First-principles data

Compound & Space group & Case & Theory & Remark & Result & experimental value \\
\hline
Mg2Co5B4 & Fmmm, No. 69 & - & r2SCAN meta-GGA & - & volume 10.2 Å³/atom & - \\
NdCrOSe2 & C2/m & at 600 K & r2SCAN meta-GGA & - & frequency below which heat is carried in 100 nm grains (50%) 77 cm-1; frequency below which heat is carried in 100 nm grains (90%) 162 cm-1 & - \\
Ga3SiCN3 & Pmn21, No. 31 & - & r2SCAN meta-GGA & - & shear modulus 133 GPa; Young's modulus 328 GPa & - \\
Mg2Ag3Ga2 & C2/m & - & r2SCAN meta-GGA & - & formation energy -0.10 eV/atom & - \\
F-43m BeTe(111)A on Cmcm La3TaO7(110), fit 3 & - & - & r2SCAN+rVV10 & - & work of separation 1.63 J/m²; shortest distance across 1.50 Å; interface dipole 2.41 eV & - \\
ordered Hg0.5Zn0.5S & I-42d, No. 122 & - & DFT (PBEsol) & - & bulk modulus 69 GPa & - \\
K4Ag2AsP & Amm2, No. 38 & - & r2SCAN+rVV10 & - & electron density of states mass 0.52 m_e; effective density of conduction states at 300 K 9.4e+18 per cm³; distance to the next conduction band 0.28 eV; hole mass 3.0 m_e; hole density of states mass 3.0 m_e; effective density of valence states at 300 K 1.3e+20 per cm³ & - \\
SrCa5Bi6 & P2/m, No. 10 & - & r2SCAN+rVV10 & - & unscreened plasma energy of free electrons 3.87 eV; least unscreened plasma energy over polarisations 2.41 eV; lowest plasmon 13.09 eV; plasmonic quality −ε1/ε2 at 633 nm 0.17; sunlight absorbed by an opaque piece 47 %; daylight through a 10 nm film 48 % & - \\
CuZnF5 & P21/c & - & r2SCAN and HSE06 & - & electronic permittivity 3.21; ionic permittivity 5.83; refractive index 1.79; birefringence 0.060; reflectance below the gap 0.080; electronic polarisability 8.16 Å³ per formula unit & - \\
fluorite-type SrCl2 & Fm-3m & - & HSE03 & - & calculated band gap 6.35 eV & band gap 7.5 eV (Cl K and L2) \\
IrPt5 & Cmmm, No. 65 & - & r2SCAN meta-GGA & - & nearest neighbours (Ir–Pt) 2.75 Å; nearest neighbours (Pt–Pt) 2.75 Å & - \\
K2Cr2SiSe6 & C2/m, No. 12 & - & r2SCAN+rVV10 shifted to the HSE06 gap & - & calculated onset above band gap 0.25 eV; onset of direct absorption at 10 per μm 2.38 eV; direct absorption at 589 nm 0.00 per μm; efficiency of an ideal solar cell 0.5 μm thick by direct absorption 15.3 % & - \\
Li2SnSe3 & Cc & Se vacancy, site 4a at 0.12 0.1 0.37 & r2SCAN+rVV10 with HSE06 band edges & further charges may be stable & zero phonon line (electron capture at charge +1) 1.77 eV; relaxation energy (electron capture at charge +1) 0.69 eV; mean phonon energy (electron capture at charge +1) 22 meV; lower bound on the Huang Rhys factor (electron capture at charge +1) 31.2; classical barrier to nonradiative capture (electron capture at charge +1) 0.42 eV; emission peak if radiative (electron capture at charge +1) 1.07 eV & - \\
BiGeTe3 & P-31c & - & r2SCAN+rVV10 & - & density 6.51 g/cm³; energy above competing phases -30 meV/atom; cohesive energy 3.02 eV/atom & - \\
Ho(OH)2Cl & P21/m & at 300 K & r2SCAN+rVV10 & - & cubic forces at classical thermal displacements percent of harmonic 18 & - \\
Sr2Ge3O8 & C2/m & Cl on O's site, site 4i at 0.4 0 0.53, in the growth that favours it most & r2SCAN with HSE06 band edges & further charges may be stable & formation energy with Fermi level at valence band top (charge +1) -1.45 eV; formation energy with Fermi level at valence band top (charge -1) 7.10 eV & - \\
PbSn0.5Hf0.5O3–BaSn0.75Hf0.25O3 heterointerface on PbSn0.5Hf0.5O3(001) & - & - & a dielectric-dependent hybrid+SOC & this method failed a lab check: barrier for electrons & electron barrier from the first layer into the second 0.101 eV & - \\
Cs2PdBr4 & I4/mmm, No. 139 & - & r2SCAN meta-GGA & without LO-TO splitting & highest zone-center phonon 240 cm-1 & - \\
Y2NiAuGa4 & Amm2, No. 38 & - & r2SCAN meta-GGA & - & nearest neighbours (Ga–Ga) 2.47 Å; nearest neighbours (Ni–Ga) 2.53 Å; nearest neighbours (Au–Ga) 2.67 Å; nearest neighbours (Y–Ni) 2.89 Å; nearest neighbours (Y–Au) 2.93 Å & - \\
Cu2CoSiS4 & Pmn21, No. 31 & - & r2SCAN meta-GGA & - & nearest neighbours (Si–S) 2.14 Å; nearest neighbours (Co–S) 2.26 Å; nearest neighbours (Cu–S) 2.27 Å & - \\
Ba3WO6 & C2/m, No. 12 & hole transport & HSE06+SOC & - & Seebeck coefficient at 300 K (doping 1e+18 per cm³) 578 μV/K; Seebeck coefficient at 300 K (doping 1e+19 per cm³) 381 μV/K; Seebeck coefficient at 300 K (doping 1e+20 per cm³) 193 μV/K; Seebeck coefficient at 300 K (doping 1e+21 per cm³) 77 μV/K & - \\
Lu2S3 & R-3c & at 300 K & r2SCAN meta-GGA & - & cubic forces at classical thermal displacements percent of harmonic 18; four phonon percent of heat carrying phonons scattering 6; tunnelling percent of conductivity 2 & - \\
YSc2Zn6 & P6/mmm, No. 191 & - & r2SCAN meta-GGA & - & permittivity at 633 nm (ε1) -6.6; permittivity at 633 nm (ε2) 12 & - \\
AuSc3O6 & P-1, No. 2 & - & r2SCAN meta-GGA & - & elastic constant (C24) -23.5 GPa; elastic constant (C25) 18.8 GPa; elastic constant (C26) -21.5 GPa; elastic constant (C34) 1.4 GPa; elastic constant (C35) 41.1 GPa; elastic constant (C36) 4.8 GPa & - \\
AgZn2AlS4 & I-42m, No. 121 & start: r²SCAN, carriers: electrons & G0W0 from r2SCAN, with spin-orbit coupling where it matters, at 300 K & - & density-of-states mass of the electrons by G0W0 0.21 mₑ & - \\
Fe3Ni2 & P4/mmm & - & r2SCAN meta-GGA & - & electrons per atom (filled shells, Fe 3d) 6.7; band centre from the Fermi level (filled shells, Fe 3d) -2.86 eV; electrons per atom (filled shells, Ni 3d) 8.8; band centre from the Fermi level (filled shells, Ni 3d) -2.33 eV & - \\
RbPaOS2 & P21/m, No. 11 & - & r2SCAN+rVV10 & - & mean Bader charge (Rb) 0.85 e; mean Bader charge (Pa) 2.55 e; mean Bader charge (O) -1.12 e; mean Bader charge (S) -1.14 e & - \\
Sr6BiFe(BO3)6 & R-3 & - & r2SCAN+U & - & magnetic moment 0.16 μB/atom & - \\
C9H17CoN6 & P-1, No. 2 & - & r2SCAN+rVV10 & - & nearest neighbours (N–H) 1.02 Å; nearest neighbours (C–H) 1.09 Å; nearest neighbours (C–N) 1.16 Å; nearest neighbours (Co–C) 1.85 Å & - \\
Sn3O4 & P42/mbc & at 300 K & r2SCAN meta-GGA & - & cubic forces at classical thermal displacements percent of harmonic 17; four phonon percent of heat carrying phonons scattering 6; tunnelling percent of conductivity 4 & - \\
Pm-3n Nb3Sn(100) on F-43m BeS(100) & - & - & r2SCAN+rVV10 & - & shortest distance across 2.40 Å; interface dipole -0.41 eV & - \\
Sr2ScWO6 & P21/c & - & HSE06 hybrid DFT & - & calculated band gap 1.09 eV & - \\